Calculated properties

amorphous 39.9Al2O3·60.1CaO by DFT-r2SCAN (remark: a learned potential made the glass) → static relative permittivity ε_r 10.244
tetragonal YCuZnSi2 in I-4m2, no. 119 by DFT-r2SCAN → average Bader charge of Y 1.67 e, average Bader charge of Cu -0.29 e, average Bader charge of Zn 0.01 e, average Bader charge of Si -0.70 e
HgCdTeSe in R3m, interstitial H, in the growth that favours it most by r2SCAN+rVV10 with HSE06 band edges → formation energy (charge +1, Fermi level at VBM) 1.01 eV, formation energy (charge 0, Fermi level at VBM) 1.41 eV
interface of LaAlO3 with BiAl0.5Sc0.5O3, strained to LaAlO3 (001) by a dielectric-dependent hybrid with spin–orbit coupling (remark: this method failed a lab check: barrier for electrons) → conduction band offset E_c(BiAl0.5Sc0.5O3) − E_c(LaAlO3) -1.193 eV
Pb3SnTe4 in Pm-3m by r2SCAN+rVV10 → n(Te 5s) per atom summed over filled states 1.8, tellurium 5s band centre (filled states only, valence band top at zero) -11.51 eV, n(Te 5p) per atom summed over filled states 4.4, tellurium 5p band centre (filled states only, valence band top at zero) -2.87 eV
orthorhombic Zr2VB4 in Immm, no. 71, -1.2% biaxial strain in the (001) plane by DFT-PBEsol (remark: without LO-TO splitting) → highest-frequency Γ mode without LO–TO splitting 889 cm^-1
hexagonal TaNb2AlB8 in P6/mmm, no. 191 by PET-OMAD-S (machine-learned potential) (remark: without LO-TO splitting) → highest-frequency Γ mode without LO–TO splitting 852 cm^-1
breyite (CaSiO3) in P-1, no. 2 by r2SCAN+rVV10 → enthalpy of formation -3.3 eV per atom; vs measured: formation enthalpy -1635 kJ/mol (298 K, Kubaschewski's thermochemical tables)
Cu2Te3 in C2/m by DFT-r2SCAN → v_F (rms) 5.98 10⁵ m/s, plasma frequency for light polarized along a 3.44 eV, plasma frequency along the b axis 4.27 eV, c-axis plasma frequency 4.19 eV, mean in-plane plasma energy ħω_p from r²SCAN 3.88 eV
tetragonal Cu3GaTe4 in I-42m, no. 121, temperature: 300, grain: 20 by Boltzmann equation in r2SCAN+rVV10 → average phonon linewidth-to-frequency ratio at room temperature from the Boltzmann transport equation with r2SCAN 1.15 %, coherence fraction κ_C/(κ_P + κ_C) at room temperature from r2SCAN BTE calculations 0.91 %
triclinic PuTiF6 in P-1, no. 2 by r2SCAN+U → average atomic basin volume of plutonium from Bader analysis 19.4 Å^3, average atomic basin volume of titanium from Bader analysis 8.0 Å^3, average atomic basin volume of fluorine from Bader analysis 16.6 Å^3
CaSnF6(01-12) [R-3] on 4H SiC(10-10) by r2SCAN+rVV10 → W_sep 2.19 J/m², shortest interatomic distance across the interface 1.63 Å, interface dipole (ID) 0.66 eV